[hybrid DFT (HSE06)] cubic Y2O3, germanium replacing yttrium next to hafnium replacing yttrium: net magnetic moment of the defect with charge +2 = 0 μ_B, net magnetic moment of the defect with charge 0 = 0 μ_B, net magnetic moment of the defect with charge -1 = 1 μ_B, net magnetic moment of the defect with charge -2 = 0 μ_B
[DFT (PBEsol)] Tl2CuNiCl6 in P-3m1: electronic DOS in a window of about ±0.2 eV centered on the Fermi energy = 0.416 states/eV per atom, degree of spin polarisation around EF = 84.39 %, highest spin magnetic moment among all atomic sites = 1.188 μ_B
[DFT (LDA)] ordered Cs0.5Rb0.5HI2 in I422: softest optical mode frequency at q = 0 (negative if unstable) = 17.36 cm^-1
[r2SCAN+U] YCrO4 in I4122 (remark: without LO-TO splitting): maximum zone-center phonon frequency (no LO-TO splitting) = 895 cm^-1; vs observed: YCrO4 (I41/amd): highest zone-centre phonon = 863.1 cm⁻¹ (powder, Raman)